How well do first-principles methods describe tetragonal rutile SnO2?

Debye temperature
- calculated, DFT (LDA): 515 K
- calculated, SG4: 516.6 K
- calculated, DFT (r2SCAN): 547 K
- calculated, MACE-MPA-0+D3(BJ) (machine-learned potential): 511.7 K
- calculated, r²SCAN, from the elastic constants: 534 K
- calculated, PBE0: 554 K
- calculated, vdW-DF2: 476 K
- calculated, DFT (PBEsol): 517.6 K
- calculated, hybrid DFT (HSE06): 552 K
- calculated, optB88-vdW: 497 K
- calculated, r²SCANh: 557 K
- calculated, DFT (PBE): 508.6 K
- calculated, r²SCAN+D4: 535 K
- calculated, r²SCAN+rVV10: 532 K
- lab: 563 K (rutile)
- lab: 555 K (single crystal, from elastic constants, from ultrasonic elastic constants)
- lab: 570 K
- lab: 554.8 K (rutile, 298 K, from elastic constants, Hill average of measured single-crystal constants)

Heat capacity at 300 K
- calculated, PET-OMAD-S (machine-learned potential): 56.88 J/(K mol SnO2)
- calculated, DFT (r2SCAN): 55.35 J/(K mol SnO2)
- calculated, DFT (PBEsol): 56.61 J/(K mol SnO2)
- lab: 52.6 J/(mol K) (heat capacity, tetragonal, 298 K)

Electronic dielectric constant
- calculated, PBE0: 3.87
- calculated, HSE06 with independent particles, by independent particles on HSE06's bands: 3.64
- calculated, B3LYP: 4.02
- calculated, DFT (PBEsol): 4.7
- calculated, r²SCAN with independent particles and HSE06's gap: 3.74
- calculated, DFT (PBE): 4.85
- calculated, r²SCAN+rVV10 with independent particles and r²SCAN+rVV10's gap: 4.07
- calculated, HSE06, on the structure from r²SCAN: 3.92
- calculated, revPBE: 4.93
- calculated, hybrid DFT (HSE06): 3.91
- calculated, DFT (LDA): 4.54
- calculated, r²SCAN+D3(BJ): 4.115
- calculated, DFT (r2SCAN): 4.12
- calculated, r²SCAN, on the r²SCAN+rVV10 structure: 4.09
- lab: 3.92 (rutile, low temperature)
- lab: 4.1 (approximate value)